compound	space group	case	theory	remark	result	observed
Rh₃SeI₇	P3m1	-	r2SCAN+rVV10	-	formation energy from the elements -0.34 eV atom⁻¹	-
CaNb₂O₃(PO₄)₂	C2/c	-	DFT-r2SCAN	-	root-mean-square displacement of phosphorus atoms along a at 298 K 0.064 Å; rms vibrational amplitude of P in the b direction at 298 K 0.072 Å; rms vibrational amplitude of phosphorus in the c direction at 298 K 0.063 Å; root-mean-square displacement of oxygen atoms along a at 298 K 0.100 Å; rms vibrational amplitude of O in the b direction at 298 K 0.096 Å; rms vibrational amplitude of oxygen in the c direction at 298 K 0.094 Å	-
Sr₆SeS₅	C2/m	interstitial H atom	DFT-HSE06	-	(+1/-1) thermodynamic transition level above the valence band edge 2.13 eV; (+1/-1) thermodynamic transition level below the conduction band edge 1.23 eV	-
ScZrPt₄Ga₂	P-6m2	-	DFT-r2SCAN	-	maximum ρλ over the transport axes 33.3 ×10⁻¹⁶ Ω m²	-
AgIrS₂	P-3m1	-	PET-OMAD-S (machine-learned potential)	without LO-TO splitting	maximum zone-center phonon frequency (no LO-TO splitting) 316 1/cm	-
NaAgZnCl4	Imma	-	DFT-HSE06	-	computed minimum direct energy gap 3.85 eV; computed E_gap with SO coupling 3.83 eV	-
ZnO (zinc oxide)	-	interstitial Na diffusion, +1 charge state	RPA+ on r2SCAN's orbitals	this method missed its lab check	barrier height for (0 0 1) in-plane migration 1.08 eV	-
C₁₁H₂₁N₃	Cc	-	DFT-HSE06	-	computed minimum direct energy gap 4.51 eV; computed E_gap with SO coupling 4.51 eV	-
K5PtCuO2	P4/mmm	-	sX-LDA	-	computed minimum vertical band gap 0.862 eV	-
Pd₅Ge	C2/m	-	PBEsol+DMFT at 600 K with a fixed double counting	-	magnetic-ion contribution to the states at the poorer edge of the DMFT gap (0 if there is no gap or a wide band sets it) 0.00 %	-
film of face-centered cubic Au(110) on cubic LuPd(110)	-	-	r2SCAN+rVV10	-	ideal work of separation 3.02 J m⁻²; shortest nearest-neighbour distance across the interface 2.71 Å; Φ(film) − Φ(substrate) 1.51 eV	-
InS (indium monosulfide)	P6₃/mmc	-	r2SCAN+rVV10	-	In 5s PDOS per atom integrated over occupied states 1.1; occupied In 5s band center relative to the valence band maximum -5.72 eV; In 5p PDOS per atom integrated over occupied states 1.6; S 3p PDOS per atom integrated over occupied states 4.6; occupied S 3p band center relative to the valence band maximum -2.96 eV	-
KBaCd₂V₃O₁₁	P2₁/c	-	r2SCAN+U	-	magnetization M 0.00 μB/atom	-
ZnIn₂SnSb₄ (213) surface	I-42m	-	r2SCAN+rVV10	may be polar	surface energy γ 0.71 J m⁻²	-
Cu₃P (copper(I) phosphide)	Pm-3m	-	DFT-PBEsol	-	average volume per atom 20.0 Å³/atom	Cu3P (P63cm): volume = 12.61 Å³/atom (diffraction)
ε-Bi2O3	Pccn	O vacancy, site 4c at 0.25 0.25 0.49, in the growth that favours it most	r2SCAN with HSE06 band edges	further charges may be stable	formation energy at the VBM for charge state +2 -3.46 eV; formation energy at the VBM for charge state 0 1.52 eV; formation energy at the VBM for charge state -1 4.75 eV; formation energy at the VBM for charge state -2 7.82 eV	-
LaRhSn3	P2/m	-	DFT-r2SCAN	-	ε′(633 nm) 4.2; dielectric loss factor ε″ at 633 nm wavelength 17	-
HfTi₄N₆	Cmcm	-	DFT-r2SCAN	-	average volume per atom 10.0 Å³/atom	-
hexagonal YGaO₃	P6₃cm	Pb incorporated on the Ga sublattice, 1 in 6	DFT-r2SCAN	-	computed largest spacing between adjacent energy levels near the Fermi level 1.741 eV; computed occupied-unoccupied gap 0.177 eV	-
HfCo₄Rh	F-43m	-	DFT-r2SCAN	metallic, and in good metals electrons carry most of the heat	B/G ratio 2.68; longitudinal speed of sound 5.27 km s⁻¹; shear-wave speed c_s 2.63 km s⁻¹; mean acoustic wave velocity 2.95 km s⁻¹; θ_D 376 K; minimum lattice contribution to the thermal conductivity 1.1 W/m·K	-
film of D8m W₅Si₃(100) on cubic K₂SnCl₆(100)	-	-	r2SCAN+rVV10	-	shortest nearest-neighbour distance across the interface 2.49 Å; interface dipole Δ 0.87 eV	-
K2MgCoH6	P-3	neutral K vacancy, 30-atom cell	r2SCAN+rVV10	-	density of electronic states g(E) within roughly 0.4 eV on either side of the Fermi level 0.226 states/eV per atom	-
LiPbPuCl₆	P-31c	-	r2SCAN+U	-	magnetization 0.23 T	-
Li₄HfS₄	C2/m	-	DFT-r2SCAN	-	VB1–VB2 splitting 0.38 eV	-
YZnAsO	P4/nmm	Zn vacancy, in the growth that favours it most	r2SCAN with HSE06 band edges	further charges may be stable	E_form (E_F at midgap) -0.32 eV	-
KBa4Np3O12	Im-3m	-	DFT-r2SCAN	-	electron band mass 45.00 m₀	-
LaGa₂Al₂	I4/mmm	-	DFT-PBEsol	-	formation energy from the elements -0.52 eV atom⁻¹	-
InGaTeO6	P42nm	-	G0W0 with the Wannier-Mott model (from r2SCAN)	with the binding by the Wannier-Mott model	computed optical gap E_opt from G_0W_0 plus the Bethe-Salpeter equation 3.10 eV; energy of the lowest-lying direct excitonic state at the G₀W₀+BSE level 3.10 eV	-
K₄U₅O₁₅(TeO₃)₂	P-1	-	DFT-r2SCAN	-	computed electronic band gap 2.08 eV	-
chalcopyrite magnesium silicon arsenide	-	electrons	PBEsol on HSE06 bands	-	μ_drift (∥ a, 300 K) 570 cm2/V·s; drift mobility along the c axis at 300 K 450 cm2/V·s	-
2H-tungsten diselenide	P6₃/mmc	Se vacancy	DFT-HSE06	-	(0/-1) thermodynamic transition level above the valence band edge 1.15 eV; (0/-1) thermodynamic transition level below the conduction band edge 0.30 eV	-
cubic iron(III) fluoride	Pm-3m	-	r2SCAN+U	-	C11 277 GPa; C12 33.9 GPa; C44 27.4 GPa	-